## CCoNiSc2 (P4/mmm)
DFT (r2SCAN) results
spontaneous magnetization: 0.21 T
DOS spin polarization at E_F: -12 %

## AgB4FO6 (C2)
r2SCAN+rVV10 results
vibrational free energy F_vib at T = 50 K: 116 meV atom⁻¹
vibrational free energy F_vib at T = 100 K: 114 meV atom⁻¹
vibrational free energy F_vib at T = 200 K: 106 meV atom⁻¹
vibrational free energy F_vib at T = 298 K: 92 meV atom⁻¹
vibrational free energy F_vib at T = 600 K: 23 meV atom⁻¹
vibrational free energy F_vib at T = 1000 K: -116 meV atom⁻¹

## Pd3PtZn6 (P2_1/m)
DFT (r2SCAN) results
maximum ρλ over the transport axes: 24.2 ×10⁻¹⁶ Ω m²

## Sn7GeSi6C2 (Pm)
SG4 results
near-Fermi-level density of states (DOS, window half-width ≈ 0.4 eV): 0.151 states/eV per atom

## CoNi3Si4 (P21/m)
DFT (r2SCAN) results
net spin moment: 0.0 μB per atom

## La6Au5Ge (Immm)
DFT (r2SCAN) results
DOS at the Fermi level (SOC included): 0.73 per eV per atom

## Ge2SeTe (Pm), at 300 kelvin
r2SCAN+rVV10 results
κ_lat: 2.7 W/m-K
isotopically pure κ_ph: 2.7 W/m-K
κ_lat (grain size 100 nm): 2.3 W/m-K
thermal diffusivity α (lattice only): 1.7 mm²/s
C_V/V: 1.58 MJ/(m³ K)
heat-capacity-weighted anharmonic linewidth (% of frequency): 2.3
expt.: Ge2SeTe (alloy, R3m): thermal conductivity = 1 W/(m K) (300 K, less the electrons' part)

## GaSe2 (P1)
r2SCAN+rVV10 results
exfoliation energy without layer relaxation: 19.0 meV/Å^2
interlayer spacing in the crystal: 5.53 Å
distance of closest approach between atoms of different layers: 3.34 Å